Simulation summary

According to DFT (r2SCAN), LiYP4O12 in C2/c has an effective mass of electrons of 0.55 m₀.

At the DFT (r2SCAN) level, DyPd₂Ga in Pnma, #62 shows a G of 34.9 GPa, an elastic modulus (E) of 95.5 GPa, a Poisson's ratio (μ) of 0.37, a calculated density of 10.2 g/cm^3, a bulk modulus of elasticity of 119 GPa and a universal elastic anisotropy (AU) of 0.60.

According to DFT (r2SCAN), YMg₁₄Bi in Amm2, #38 has an orbital-resolved DOS at EF for Y 4d (eV⁻¹ per Y atom) of 1.22, an orbital-resolved DOS at EF for Bi 6s (eV⁻¹ per Bi atom) of 0.013 and an orbital-resolved DOS at EF for Bi 6p (eV⁻¹ per Bi atom) of 0.20.

At the r2SCAN+rVV10 level, MnHfTe₄ in P2/m, #10 shows a ΔEf of -0.65 eV/atom.

According to hybrid DFT (HSE06), ZnSeO₃·H₂O in P2₁/c, #14 has a calculated VBM–CBM gap of 5.90 eV.

At the DFT (r2SCAN) level, BaCu₃In₂ in Cmcm, #63 shows an optical dielectric constant (real part, 633 nm) of -8.4 and an imaginary permittivity ε″ at 633 nm of 18.

According to DFT (r2SCAN), Ta₂O₅ in Cmmm, #65 (+2% (001) biaxial strain) has an atomic volume of 14.3 A^3/atom. When unstrained Ta2O5 (Pmmm) is measured, the volume is 12.73 Å³/atom (diffraction).

According to MACE-MPA-0 (machine-learned potential), La₂Pt₆Ga in C2/m, #12 has a modulus of rigidity (Hill average) of 46.20 GPa, a polycrystalline Young's modulus (Hill) of 124.7 GPa, a Poisson's ratio (Voigt–Reuss–Hill average) of 0.349, a longitudinal wave speed cL in a polycrystal of 3.738 km/s, an isotropic aggregate VS of 1.800 km/s and a Debye temperature (elastic) of 223.3 K.

At the DFT (r2SCAN) level, Y3GeO7 in C2221 shows an effective mass of electrons of 5.30 m₀.

According to DFT (r2SCAN), Zr₄Co₂Zn₅ in P2/m, #10 has an orbital-resolved DOS at EF for Zr 4d (eV⁻¹ per Zr atom) of 0.98, an orbital-resolved DOS at EF for Co 3d (eV⁻¹ per Co atom) of 0.42 and an orbital-resolved DOS at EF for Zn 3d (eV⁻¹ per Zn atom) of 0.014.

At the DFT (r2SCAN) level, Mg₂TiGa in P4/mmm, #123 shows an orbital-resolved DOS at EF for Ti 3d (eV⁻¹ per Ti atom) of 0.44, an orbital-resolved DOS at EF for Ga 4s (eV⁻¹ per Ga atom) of 0.007 and an orbital-resolved DOS at EF for Ga 4p (eV⁻¹ per Ga atom) of 0.26.

At the PBEsol+DMFT at 600 K with a fixed double counting level, GaRuO₄ in P2₁/c, #14 (double counting: fixed, bands: pbesol, kelvin: 600) shows a magnetic-ion PDOS normalized to the total DOS at the poorer DMFT gap edge (0 when the gap is absent or determined by a wide band) of 0.00 %.

According to DFT (r2SCAN), Cs₆K₄Pd₃Pt₂C₁₀ in C2/m, #12 has a ΔEf of -0.10 eV/atom.

At the DFT (r2SCAN) level, Na₂MgSiO₄ in Pc, #7 (evaluated at temperature T = 600 K) shows a cutoff frequency for 50% of the phonon heat transport in 100 nm grains of 75 1/cm and a cutoff frequency for 90% of the phonon heat transport in 100 nm grains of 199 1/cm.

At the r2SCAN shifted to the HSE06 gap level, Nb₄Pt₅Ge₅ in I-4, #82 shows a zero-frequency electronic refractive index of 4.22, an electronic part of the relative permittivity (εel) of 17.8, a 589 nm refractive index of 5.91, a long-wavelength birefringence of 0.006, a birefringence at a wavelength of 589 nm of 0.119 and a lowest photon energy with direct absorption coefficient α_dir ≥ 1 μm⁻¹ of 1.72 eV.

At the DFT (r2SCAN) level, Ba₂Ge₂Bi in Fmmm, #69 shows a ΔEf of -0.72 eV/atom.

At the PET-MAD-S 1.6 (machine-learned potential) level, MgSc₃Ir₂ in P4/mmm, #123 shows an atomic volume of 19.3 A^3/atom.

According to r2SCAN+rVV10 with HSE06 band edges, the MoSTe/ZrS₂ vdW heterojunction (remark: unreliable, as it has next to no gap) has a CBM of MoSTe relative to ZrS₂ of 1.25 eV.

According to DFT (r2SCAN), hexagonal GdCu₅ has a net magnetization of 1.24 Bohr magnetons per atom.

According to DFT (r2SCAN), Y₃Mg₂Ir₃Zn in Amm2, #38 has an electric field gradient (EFG) Vzz at magnesium nuclei of -0.86 ×10²¹ V/m², a ηQ(Mg) of 0.44, an unsigned quadrupole coupling constant (QCC) of Mg of 4.14 MHz, a maximum magnesium nuclear quadrupole resonance (NQR) frequency of 1.20 MHz, an electric field gradient (EFG) Vzz at zinc nuclei of 2.44 ×10²¹ V/m² and a ηQ(Zn) of 0.67.

According to r2SCAN+rVV10, Ga₂TeSe₄ in I4/m, #87 has an electric field gradient (EFG) Vzz at selenium nuclei of -11.4 ×10²¹ V/m² and a ηQ(Se) of 0.13.

According to r2SCAN with HSE06 band edges, a P monovacancy (V_P) in AgAlP₂S₆ in Fdd2, #43 (growth conditions giving the lowest defect formation energy) has a formation energy (EF = Eg/2) of 2.36 eV.

According to BLYP, wurtzite BeO in P63mc (remark: of the electrons alone, at long wavelengths) has an index of refraction of 1.74 and an optical anisotropy Δn of 0.0169. Measurements on it find a refractive index of 1.716 (powder, fired at 1300 C) and a size of the birefringence of 0.015 (bromellite, at 589 nm).

According to DFT (r2SCAN), Cd₃BeS₄ in P-43m, #215 (evaluated at temperature T = 300 K) has a cutoff frequency for 50% of the phonon heat transport in 100 nm grains of 53 1/cm and a cutoff frequency for 90% of the phonon heat transport in 100 nm grains of 94 1/cm.